Computed values

Task: estimate the HSE06 result for Zr4GaC [P4/mcc] (remark: doubtful: it includes the strain energy of another functional's geometry).
Answer: energy of formation -0.4 eV per atom

Q: What does RPBE give for the (110) surface of Zr4Tc7Ge6 [Im-3m]?
A: The adsorption energy of whole N2 in RPBE is -1.05 eV.

Task: estimate the r²SCAN+rVV10 result for CaO2 (001)/Si (111).
Answer: work of separation 4.82 J/m², shortest distance across 1.59 Å and interface dipole 0.468 eV

Task: estimate the r²SCAN+U result for HfMoO4 [C2/m, no. 12].
Answer: quadrupole coupling size (Mo) 5.20 MHz and highest NQR line (Mo) 1.54 MHz

Task: estimate the r²SCAN result for LaSc2Pt2 [I4/mmm, no. 139].
Answer: field gradient Vzz (La) 6.51 ×10²¹ V/m², field gradient's asymmetry (La) 0.00, quadrupole coupling size (La) 32.4 MHz, highest NQR line (La) 6.95 MHz, field gradient Vzz (Sc) 1.57 ×10²¹ V/m² and field gradient's asymmetry (Sc) 0.00

Q: What does PBE0-1/3 give for MgLiVO4 [Cmcm, no. 63] (under an applied pressure of 5 GPa)?
A: The computed smallest direct gap is 6.796 eV.
As measured, MgLiVO4 (Cmcm) at ambient pressure has a band gap of 3.43 eV (powder, UV-Vis diffuse reflectance).

Q: What does r²SCAN+rVV10 give for ZnGeN2 (010)/cubic HfO2 (110)?
A: The work of separation is 1.78 J/m², the shortest distance across is 1.73 Å and the interface dipole is 1.92 eV.

Q: What does r²SCAN give for LaCu(SO4)2 [P-3m1, no. 164]?
A: The hydrostatic bulk modulus is 72.5 GPa.

Q: What does r²SCAN+rVV10 shifted to the HSE06 gap give for C14H26CoO6 [P-1]?
A: The refractive index at long wavelengths is 1.62, the electronic permittivity is 2.61, the refractive index at 589 nm is 1.64, the birefringence at long wavelengths is 0.184, the birefringence at 589 nm is 0.205 and the Abbe number is 39.

Task: estimate the r²SCAN result for TiMoP2 [P-3m1, no. 164].
Answer: plasma frequency 3.40 eV, rms Fermi velocity 3.81 ×10⁵ m/s, resistivity times mean free path 17.0 ×10⁻¹⁶ Ω m², lowest plasma frequency 3.03 eV, highest plasma frequency 3.57 eV and resistivity times mean free path along best axis 15.5 ×10⁻¹⁶ Ω m²

Q: What does PBEsol give for Ba2NI [R-3m, no. 166]?
A: The bulk modulus is 40 GPa.

Q: What does r²SCAN+rVV10 give for Sr2MgAsP [Cmc21, no. 36]?
A: The volume is 27 Å³ per atom.

Task: estimate the r²SCAN+rVV10 result for La3Pt2 [R-3m, no. 166].
Answer: plasma frequency 3.31 eV, rms Fermi velocity 3.92 ×10⁵ m/s, resistivity times mean free path 19.0 ×10⁻¹⁶ Ω m², lowest plasma frequency 2.76 eV, highest plasma frequency 3.55 eV and resistivity times mean free path along best axis 16.9 ×10⁻¹⁶ Ω m²

Q: What does r²SCAN give for ortho-II Ba4Y2Cu6O13?
A: The electrons per atom (filled shells, Ba 5p) is 5.9, the band centre from the Fermi level (filled shells, Ba 5p) is -11.36 eV, the electrons per atom (filled shells, Y 4d) is 1.2, the band centre from the Fermi level (filled shells, Y 4d) is -3.76 eV, the electrons per atom (filled shells, Cu 3d) is 9.3 and the band centre from the Fermi level (filled shells, Cu 3d) is -2.61 eV.

Q: What does r²SCAN give for Zr3Pd4Bi4 [Pm]?
A: The energy of formation is -0.5 eV per atom.

Q: What does PBEsol give for SrO [P63mc, no. 186] (lattice fixed to that of BaO)?
A: The lowest optical phonon at the zone centre (negative if imaginary) is 61.46 cm⁻¹, the mean electronic relative permittivity is 3.470, the long-wavelength refractive index (mean over directions) is 1.863 and the birefringence (extraordinary less ordinary index) is 0.082.
As measured, unstrained SrO (Fm-3m) has a refractive index of 1.87 (average index). As measured, unstrained SrO (rock-salt, Fm-3m) has an electronic permittivity of 3.45.

Task: estimate the r²SCAN result for interstitial Zn in Pd6SnSb [P4/mmm].
Answer: binding energy of one added Zn atom -1.65 eV, voltage for one added Zn atom -0.82 V, volume that one added Zn atom takes up 33.4 Å³ and change of the cell's net moment with one Zn atom added 0.00 μB

Q: What does r²SCAN give for NbFe7Co24 [Pm-3m]?
A: The density is 8.76 g/cm³, the energy above competing phases is 108 meV/atom, the cohesive energy is 4.76 eV/atom and the states at Fermi level is 0.58 per eV per atom.

Q: What does r²SCAN give for Sr2AuGe3 [Fmmm, no. 69]?
A: The reflectance (450 nm) is 43 %, the reflectance (550 nm) is 45 %, the reflectance (633 nm) is 40 % and the reflectance (650 nm) is 40 %.

Task: estimate the r²SCAN result for VPbO2 [R-3m, no. 166] (+3% uniaxial deformation along [1-100]).
Answer: lowest optical phonon at the zone centre (negative if imaginary) 29.72 cm⁻¹

Q: What does HSE06+SOC give for free carriers (electrons) in NiPd3S4 [P42/m, no. 84]?
A: The Seebeck coefficient at 600 K (doping 1e+18 per cm³) is -545 μV/K, the Seebeck coefficient at 600 K (doping 1e+19 per cm³) is -348 μV/K, the Seebeck coefficient at 600 K (doping 1e+20 per cm³) is -158 μV/K and the Seebeck coefficient at 600 K (doping 1e+21 per cm³) is -61 μV/K.

Q: What does r²SCAN shifted to the HSE06 gap give for GdHfF7 [P21, no. 4]?
A: The onset of direct absorption at 1 per μm is 9.24 eV, the computed onset above band gap is 0.06 eV, the onset of direct absorption at 10 per μm is 10.64 eV, the direct absorption at 589 nm is 0.00 per μm and the efficiency of an ideal solar cell 0.5 μm thick by direct absorption is 0.0 %.

Q: What does r²SCAN give for CsWBr6 [R-3m, no. 166] (+4.5% (0001) biaxial strain) (remark: without LO-TO splitting)?
A: The top optical phonon is 227 cm⁻¹.

Task: estimate the PBEsol result for La4Mg3Ga [R-3m, no. 166].
Answer: energy of formation -0.2 eV per atom